According to DFT-r2SCAN, Sc2O3 [R-3c] has a calculated band-gap energy of 4.8 eV. In experiments on Sc2O3 (Ia-3), the band gap is 6.0 eV (approximate). At the r2SCAN+rVV10 level, hafnium oxydifluoride (HfOF$_2$) [I4$_1$22] shows an atomic volume of 21 A^3/atom. At the DFT-r2SCAN level, IrIn$_4$I [P4/nbm] (no spin) shows a crystallographic density D$_x$ of 7.73 g/cm3, a cohesive energy E$_c$ of 3.14 eV/atom and a DOS(E$_F$) of 0.383 per eV per atom. At the DFT-PBEsol level, GeSiC$_2$ [P-4m2] (+0.5% uniaxial strain along [001]) shows a CBM effective mass of 0.30 m₀. At the DFT-r2SCAN level, LuMg$_3$ [P6$_3$/mmc] shows a crystallographic density D$_x$ of 4.28 g/cm3, a formation energy with respect to competing phases of 14 meV/atom, a cohesive energy E$_c$ of 2.39 eV/atom and a DOS(E$_F$) of 0.78 per eV per atom. At the a learned potential, quasi-harmonic to first order, on a structure that the potential relaxed and DFT didn't level, Zr$_3$Ti$_2$NiSb$_3$ [P6$_3$/mcm] shows a direction-averaged linear CTE at 300 K (MLIP) of 9.4 ×10⁻⁶ K⁻¹, a mean α$_L$ (ML potential, 300–1000 K) of 9.8 ×10⁻⁶ K⁻¹, a mean Grüneisen constant at 300 K using a machine-learned force field of 1.76, a constant-volume temperature derivative of pressure at 300 K from a machine-learned force field of 3.60 MPa/K, an axial thermal expansivity along a at T = 300 K using a machine-learned force field of 7.9 ×10⁻⁶ K⁻¹ and a linear thermal expansion coefficient along the b axis at 300 K from a machine-learned potential of 7.9 ×10⁻⁶ K⁻¹. At the DFT-r2SCAN level, LuTaOs2 [Pm-3m] shows a magnetization M of 0.0 μB per atom. At the PET-OMAD-S (machine-learned potential) level, full-Heusler LuPd$_2$Pb (remark: without LO-TO splitting) shows a highest Γ-point phonon frequency of 111 cm⁻¹. At the diffusion Monte Carlo on cohesion (with LDA's fixed nodes) level, orthorhombic perovskite scandium aluminate shows a DMC cohesive energy of 6.74 eV/atom. According to DFT-r2SCAN, MgIr$_2$P$_2$ [P3$_1$21] has a magnetization M of 0.0 μB per atom. According to DFT-PBEsol, B$_2$AlP$_2$Sb [I-4m2] has an atomic volume of 16 A^3/atom. According to DFT-PBEsol, magnesium telluride (MgTe) [P6$_3$mc] has a total (electronic + ionic) dielectric constant of 8. In the lab, MgTe (β, wurtzite, P63mc) shows a static permittivity of 6.1. According to r2SCAN+U, Ni$_2$Mn$_3$O$_8$ [C2/m] has a largest site-resolved magnetic moment of 2.59 μB, a magnetization of 0.45 T and an energy change from FM to the most stable non-FM ordering of -53 meV per magnetic atom. At the DFT-PBEsol level, ZnCd$_3$Se$_4$ [P-43m] shows an atomic volume of 27 A^3/atom. At the a learned potential, harmonic, on a structure that the potential relaxed and DFT didn't level, zinc cyanamide (ZnCN$_2$) [P4$_2$/mmc] shows a lowest zone-center optical phonon frequency (MLIP, imaginary shown as negative) of 33 cm⁻¹, a ML-potential frequency of the top Gamma-point phonon excluding the LO shift of 2290 cm⁻¹, a phonon ω$_{min}$ over cell-doubling q (ML potential, < 0 if imaginary) of -26 cm⁻¹, a frequency of the most unstable phonon mode with a machine-learned interatomic potential (negative, or 0 if all modes are stable) of -30 cm⁻¹ and a maximum phonon frequency (machine-learning potential) of 2320 cm⁻¹. At the DFT-r2SCAN level, cesium tetrachlorocadmate (Cs$_2$CdCl$_4$) [I4/mmm] shows an E$_{ST}$ (hole) of 0.87 eV, an ε$_{STH}$ − ε$_{VBM}$ of 2.63 eV and an energy barrier for small-polaron hopping of holes of 0.20 eV. At the DFT-HSE06 level, LuIr [Pm-3m] (on the lattice of ScIr) shows a calculated band-gap energy of 0.0 eV. According to DFT-PBEsol, rock salt sodium chloride [Fm-3m] (at 8 GPa) has an atomic volume of 18 A^3/atom. In experiments on NaCl (Fm-3m) at ambient pressure, the volume is 22.19 Å³/atom (diffraction). At the PET-OMAD-S (machine-learned potential) level, Ta [Im-3m] (at 16 GPa) shows a Voigt–Reuss–Hill shear modulus of 34.87 GPa, a Young's modulus (Voigt–Reuss–Hill average) of 99.67 GPa, an elastic stiffness coefficient c$_{11}$ of 272.7 GPa, an elastic stiffness coefficient c$_{12}$ of 216.0 GPa, an elastic stiffness coefficient c$_{44}$ of 40.01 GPa and a Voigt-Reuss-Hill Poisson ratio ν$_{VRH}$ of 0.429. In the lab, Ta (Im-3m) at ambient pressure shows a shear modulus of 69 GPa (annealed), a Young's modulus of 186 GPa (wire) and a Poisson's ratio of 0.35 (annealed). In the lab, Ta (bcc, Im-3m) at ambient pressure shows a C12 of 161 GPa. In the lab, Ta (cubic, Im-3m) at ambient pressure shows a C11 of 260.23 GPa (single crystal, 298 K) and a C44 of 82.55 GPa (single crystal, 298 K). At the DFT-PBE level, LuIr$_3$ [R-3m] shows an atomic volume of 17 A^3/atom. At the PBEsol against the same mixture level, WMo$_7$N$_{12}$ [Cm] (compare: mixture) shows an E(compound) − E(competing-phase mixture) in PBEsol of -5 meV/atom. According to DFT-HSE06, Zn$_2$Al$_2$TaN$_5$ [P2$_1$] has a calculated direct band gap of 4.83 eV. At the DFT-r2SCAN level, V$_2$AlB$_2$ [Cmmm] (no spin) shows an E$_f$ of -0.6 eV/atom. At the DFT-r2SCAN level, HfZr$_2$CN$_2$ [P3m1] shows a ρ(300 K) of 16 μΩ·cm. At the GFN1-xTB (tight binding) level, rock-salt PbSe [Fm-3m] (+1.5% biaxial strain in the (001) plane) shows an atomic volume of 27 A^3/atom. As measured, unstrained PbSe (Fm-3m) has a volume of 28.45 Å³/atom (120 K, diffraction). At the r2SCAN with spin-orbit coupling level, CaTlP [P6$_3$/mmc] shows a r²SCAN bandgap E$_g$ with SOC of 0.00 eV and a topologically nontrivial band gap (r2SCAN) of 0.00 eV. At the DFT-r2SCAN level, Ca$_2$PdH$_5$ [I4mm] shows a calculated band-gap energy of 0.0 eV. According to G0W0 with spin-orbit coupling, Bi$_2$SF$_4$ [R-3m] has a calculated band-gap energy of 2.9 eV. According to DFT-r2SCAN, ZrCu2Zn [Fm-3m] has a crystallographic density D$_x$ of 8.06 g/cm3, a formation energy with respect to competing phases of -16 meV/atom, a cohesive energy E$_c$ of 3.99 eV/atom and a DOS(E$_F$) of 0.31 per eV per atom. At the DFT-HSE06 level, Cs2CaScBr6 [P-6m2] shows a calculated direct band gap of 1.51 eV. According to r2SCAN, harmonic, lithium hexafluoroplumbate (Li$_2$PbF$_6$) [P-31m] (element: Pb) has a softest optical mode frequency at the Γ point (r2SCAN, negative for an unstable mode) of 136 cm⁻¹, a highest Γ-point phonon frequency without LO-TO splitting (r2SCAN) of 516 cm⁻¹, a lowest r2SCAN vibrational frequency among modes that double the unit cell (negative for an imaginary mode) of 61 cm⁻¹, a phonon ω$_{min}$ (r2SCAN, negative if imaginary, else 0) of 0 cm⁻¹, a highest phonon frequency calculated with r2SCAN of 573 cm⁻¹ and an average phonon frequency ⟨ω⟩ calculated with r2SCAN of 285 cm⁻¹. According to DFT-PBEsol, TiTaWC$_3$ [I4mm] has a N(E) within ~0.2 eV of E$_F$ of 0.305 states/eV per atom, a Voigt–Reuss–Hill shear modulus of 218.1 GPa, a Young's modulus (Voigt–Reuss–Hill average) of 536.7 GPa, an elastic stiffness coefficient c$_{11}$ of 628.2 GPa, an elastic stiffness coefficient c$_{12}$ of 267.8 GPa and an elastic stiffness coefficient c$_{13}$ of 122.7 GPa.